Calculated properties

Formula; Symmetry; System; Theory; Remark; Formation enthalpy [eV/atom]; measured
monoclinic Ti2O3; P21/c, No. 14; -; r²SCAN+U; -; -3.15; Ti2O3 (s-A (low-temperature), R-3c): formation enthalpy = -1520.8 kJ/mol (298 K)
triclinic CoCuAsO5; P-1, No. 2; -; r²SCAN+U+rVV10; -; -1.17; -
rhombohedral SnCu2Ca; R-3m, No. 166; -; hybrid DFT (HSE06); -; -0.30; -
rhombohedral RuNi2Sc4; R-3m, No. 166; -; DFT (r2SCAN); -; -0.44; -
ScCo0.75Pt0.25Si; Pnma, No. 62; random alloy; DFT (r2SCAN); -; -0.90; -
CeMg2Rh3; P-3m1; -; DFT (r2SCAN); -; -0.66; -
tetragonal VTiCrO6; P42nm, No. 102; -; r²SCAN+U; -; -2.63; -
orthorhombic Ca5Sb4; Cmce, No. 64; -; r²SCAN+rVV10; -; -1.19; -
monoclinic BeIr2Si; P21, No. 4; -; DFT (r2SCAN); -; -0.60; -
orthorhombic AgCuC4N6; Amm2, No. 38; superlattice, 2/2 stacking; rev-vdW-DF2; doubtful: it relaxed to a cell whose proportions differ from the given one's by over 8%; 0.34; -
orthorhombic ZrGe3; Cmcm, No. 63; -; PET-MAD-S 1.6 (machine-learned potential); -; -0.36; -
SrPb2O2Cl2; C2/m; -; r²SCAN+rVV10; -; -1.95; -
tetragonal PdMg4Y5; P4/mmm, No. 123; -; DFT (r2SCAN); -; -0.26; -
monoclinic AgGeIrO6; C2/c, No. 15; -; DFT (r2SCAN); -; -0.88; -
orthorhombic NiCoLa; Imma, No. 74; -; DFT (r2SCAN); -; -0.10; -
Bi2Si2O7; C2/m; -; DFT (LDA); -; -2.35; -
D024 TiPt3; P63/mmc; -; DFT (r2SCAN); -; -0.92; -
NaRhSe2; R3m; -; DFT (r2SCAN); -; -0.77; -
TaOs4Al3; I4/mmm; -; DFT (r2SCAN); -; -0.55; -
LiNi2IO6; R3; -; WC; doubtful: it includes the strain energy of another functional's geometry; -0.64; -
InVO4; Cmcm; -; rev-vdW-DF2; -; -2.17; -
orthorhombic ZnHgSe2; Ibam, No. 72; -; DFT (r2SCAN); -; -0.49; -
Ga4AlB3As8; Pmm2; -; DFT (r2SCAN); -; -0.17; -
trigonal Ti3B16O6N16; P-3, No. 147; -; DFT (r2SCAN); -; -1.76; -
CrPt2Sn4; R-3m; -; DFT (r2SCAN); -; -0.36; -
C22H29BO4; P1; -; r²SCAN+rVV10; -; -0.27; -
monoclinic Cd2SrBa3S6; Cm, No. 8; -; PET-OMat-S (machine-learned potential); -; -1.53; -
ReSi; P213; -; hybrid DFT (HSE06); -; -0.36; formation enthalpy = -42.6 kJ/mol (298 K)
hexagonal Ba4OF6; P63mc, No. 186; -; hybrid DFT (HSE06); -; -3.72; -
cubic Ni2Si; Fm-3m, No. 225; -; DFT (LDA); -; -0.40; Ni2Si (orthorhombic, Pnma): formation enthalpy = -34.1 kcal/mol (298 K)
D024 Al3Dy; -; -; DFT (r2SCAN); -; -0.47; -
tetragonal SnZnCu2S4; P-42c, No. 112; -; WC; doubtful: it includes the strain energy of another functional's geometry; -0.47; SnZnCu2S4 (I-4): formation enthalpy = -467.6 kJ/mol